| formula | space group | case | functional | remark | result | lab value |
|---|---|---|---|---|---|---|
| RbCaF3(100) contacted by Sb2Te(0001) | - | - | r2SCAN+rVV10 with HSE06 band edges | this method failed a lab check: a barrier's change between two metals on one substrate | electron Schottky barrier 5.01 eV; hole Schottky barrier 3.70 eV | - |
| Ag2Pd8Fe | C2/m | - | r2SCAN + spin-orbit coupling | - | magnetic hardness parameter 1.38; theoretical (BH)_max 31 kJ/m³; net spin magnetization 0.39 T | - |
| SrSc2Se4O12 | P-1 | Li_Sr, in the growth that favours it most | r2SCAN with HSE06 band edges | further charges may be stable | midgap formation energy -0.13 eV | - |
| MgScCa2O | P4/mmm | - | r2SCAN | - | absolute value of the nuclear quadrupole coupling constant of scandium 46.3 MHz; position of the highest-frequency peak in the scandium NQR spectrum 9.91 MHz; electric field gradient Vzz at Mg 1.00 ×10²¹ V/m²; asymmetry parameter η of the Mg EFG tensor 0.00; absolute value of the nuclear quadrupole coupling constant of magnesium 4.79 MHz; position of the highest-frequency peak in the magnesium NQR spectrum 1.44 MHz | - |
| MnYTe3 | P2_1/m | - | r2SCAN+rVV10 | - | C11 67.1 GPa; C12 30.5 GPa; C13 37.6 GPa; C22 88.5 GPa; C23 40.0 GPa; C33 109 GPa | - |
| Mg6YLa | P-6m2 | - | r2SCAN | - | average volume per atom 26 Å³ per atom | - |
| BaSrSiS4 | P21/m | (001) surface, ending in Ba over S, from the bulk band edges | r2SCAN+rVV10 | - | E_vac − E_VBM 4.2 eV | - |
| AlPd5I2 | I4/mmm | - | r2SCAN+rVV10 | - | real part of the dielectric function at 633 nm 3.5; Im(ε) at 633 nm 25 | - |
| ThAg2NaCl8 | P2/m | - | r2SCAN+rVV10 | - | hull distance 73 meV per atom; cohesive energy of the solid 3.66 eV atom⁻¹; density 3.95 g/cm3; spin-orbit-corrected formation energy per atom -1.629 eV atom⁻¹ | - |
| SnCdCu2Te2S2 | Fmm2 | V_Cu, in the growth that favours it most | r2SCAN+rVV10 with HSE06 band edges | - | E_form at the VBM (q = 0) 0.45 eV; E_form at the VBM (q = -1) 0.48 eV | - |
| Pt2Si(100)/SnO(001) junction | - | - | r2SCAN+rVV10 | - | shortest film–substrate distance 2.56 Å; interfacial dipole 1.64 eV | - |
| C8H12Cl6CuN4S2 | P-1 | - | r2SCAN+rVV10 | - | average volume per atom 13 Å³ per atom | - |
| Ca8Sb5P | I-4 | - | r2SCAN+rVV10 | - | worst-axis ρ0λ 44.3 ×10⁻¹⁶ Ω m² | - |
| IrRh3 | I4/mmm | - | r2SCAN | - | Rh 4d PDOS at EF (states/eV/Rh atom) 1.11; Ir 5d PDOS at EF (states/eV/Ir atom) 0.87 | - |
| CuCaNaF6 | P-31c | - | r2SCAN | - | electron DOS effective mass 10 m_e; effective DOS Nc (T = 300 K) 8.3e+20 per cm³; splitting between the lowest CB and the next like-spin CB 0.00 eV; hole eff. mass 46 m_e; hole DOS mass mdh 25 m_e; effective density of states in the valence band at room temperature 3.1e+21 per cm³ | - |
| Au9Ag2Ba | R-3m | - | r2SCAN | - | avg. Bader vol. (Ba) 23.7 Å3; avg. Bader vol. (Ag) 20.0 Å3; avg. Bader vol. (Au) 20.3 Å3 | - |
| AuScY2N | P4/mmm | - | r2SCAN | - | K0 107 GPa | - |
| Ga2Ba3Ge2 | Immm | +1.2% biaxial strain in the (001) plane | r2SCAN | - | longest Ge–X distance (X = first-shell neighbor) 2.608 Å; strain component in the direction normal to (001) -0.759 % | - |
| Pd5Bi4 | C2/m | - | r2SCAN | - | average partial charge on palladium by Bader partitioning -0.37 e; average partial charge on bismuth by Bader partitioning 0.46 e | - |
| PaMnKO5 | C2/c | - | r2SCAN+U | - | saturation magnetic polarisation Js 0.27 T | - |
| FER-type zeolite SiO2 | Immm | - | r2SCAN | - | avg. Bader vol. (Si) 2.7 Å3; avg. Bader vol. (O) 18.6 Å3 | - |
| Sc8Ru2Al | Imm2 | - | r2SCAN | - | optical absorption per unit volume of a small spherical particle in water between 400 and 700 nm 14 μm²/μm³; optical absorption per unit volume of a small spherical particle in water between 700 and 1350 nm 5.2 μm²/μm³ | - |
| Zn6Pd5Ni | Cmmm | - | r2SCAN | - | optical absorption per unit volume of a small spherical particle in water between 400 and 700 nm 24 μm²/μm³; optical absorption per unit volume of a small spherical particle in water between 700 and 1350 nm 5.2 μm²/μm³ | - |
| IrSn2 | Fm-3m | Ti substituting for Sn, 1 in 16 | HSE06 | doubtful | substitutional energy -1.3 eV | - |
| Nb3HfN6 | P2_1/m | - | r2SCAN | - | average volume per atom 10 Å³ per atom | - |
| GaCuTeS | Cc | - | r2SCAN | - | B/G 2.04; longitudinal wave speed cL 4.55 km/s; transverse sound velocity 2.48 km/s; mean acoustic wave velocity 2.77 km/s; θ_Debye 291 K; amorphous limit of the lattice thermal conductivity 0.66 W/mK | - |
| KAsH2 | Pmmn | - | r2SCAN | - | E(VB) − E(VB−1) 0.58 eV | - |
| zinc blende AgI | - | negative charge carriers (e⁻) | r2SCAN + spin-orbit coupling | - | S at carrier concentration 1e+18 cm⁻³ and T = 300 K -288 μV K⁻¹; S at carrier concentration 1e+19 cm⁻³ and T = 300 K -117 μV K⁻¹; S at carrier concentration 1e+20 cm⁻³ and T = 300 K -32 μV K⁻¹ | - |
| cubic Y2O3 | Ia-3 | Hf_Y-N_O complex | HSE06 | Hf_Y–N_O(+5) may not be converged | metastable transition level (5+/4+) above Ev 1.16 eV; metastable transition level (5+/4+) below Ec 4.50 eV | - |
| hcp Co | P63/mmc | +2% uniaxial strain along [1-100] | r2SCAN | doubtful | mean magnitude of the group velocity on the Fermi surface 3.623 10⁵ m/s | - |
| SiGe | P3m1 | at 4.5 GPa | HSE06 | without LO-TO splitting | highest Γ-point phonon frequency 441 cm⁻¹ | Si0.5Ge0.5 (diamond-type random alloy, Fd-3m): highest zone-centre phonon = 490 cm⁻¹ (film, 300 K, Raman scattering) |
| RbTlS3 | P21 | - | HSE06 | - | calculated bandgap 1.8 eV | - |